First-principles data

r2SCAN run on CdK₂P₂O₇ (space group C2/c), at 300 K finished: lattice thermal conductivity (c) = 1.4 W/(m K)
r2SCAN run on IrSnSe (space group P2₁/c), at 300 K finished: lattice thermal conductivity (a) = 14 W/(m K), lattice thermal conductivity (b) = 14 W/(m K), lattice thermal conductivity (c) = 14 W/(m K)
r2SCAN+rVV10 run on PrOBr (space group P4/nmm), at 600 K finished: lattice thermal conductivity = 2.8 W/(m K), isotopically pure lattice thermal conductivity = 2.8 W/(m K), lattice thermal conductivity in 100 nm grains = 2.5 W/(m K), lattice thermal diffusivity = 1.5 mm²/s, isochoric heat capacity = 1.94 MJ/(m³ K), heat capacity weighted anharmonic linewidth percent of frequency = 2.9
r2SCAN+U run on MnCoSeO₆ (space group C2/c), at 300 K finished: lattice thermal conductivity = 19 W/(m K), isotopically pure lattice thermal conductivity = 19 W/(m K), lattice thermal conductivity in 100 nm grains = 12 W/(m K), lattice thermal diffusivity = 6.3 mm²/s, isochoric heat capacity = 3.01 MJ/(m³ K), heat capacity weighted anharmonic linewidth percent of frequency = 0.76
r2SCAN+rVV10 run on β-GaSe, at 300 K finished: lattice thermal conductivity (a) = 26 W/(m K), lattice thermal conductivity (b) = 26 W/(m K), lattice thermal conductivity (c) = 1.8 W/(m K); vs observed: GaSe (P-6m2): thermal conductivity = 16.2 W/(m K) (single crystal, in the basal plane, 300 K, read from curves of Guseinov & Rasulov 1966), thermal conductivity = 2 W/(m K) (single crystal, along c, 300 K, read from curves of Guseinov & Rasulov 1966)
r2SCAN run on CuGd₃SiS₇ (space group P6₃), at 600 K finished: lattice thermal conductivity = 1.2 W/(m K), isotopically pure lattice thermal conductivity = 1.2 W/(m K), lattice thermal conductivity in 100 nm grains = 0.97 W/(m K), lattice thermal diffusivity = 0.61 mm²/s, isochoric heat capacity = 1.96 MJ/(m³ K), heat capacity weighted anharmonic linewidth percent of frequency = 3.8
r2SCAN run on celsian (Al₂BaSi₂O₈), at 300 K finished: lattice thermal conductivity (a) = 2.2 W/(m K), lattice thermal conductivity (b) = 1.6 W/(m K), lattice thermal conductivity (c) = 2.0 W/(m K); vs observed: thermal conductivity = 1.42 W/(m K) (celsian, bulk average, natural mineral, from water-saturated powder, needle probe), thermal conductivity = 3.25 W/(m K) (celsian, 298 K)
r2SCAN+rVV10 run on Sn₃PtS₈ (space group R3̄m), at 600 K finished: lattice thermal conductivity = 6.5 W/(m K), isotopically pure lattice thermal conductivity = 6.6 W/(m K), lattice thermal conductivity in 100 nm grains = 4.2 W/(m K), lattice thermal diffusivity = 3.6 mm²/s, isochoric heat capacity = 1.79 MJ/(m³ K), heat capacity weighted anharmonic linewidth percent of frequency = 2.6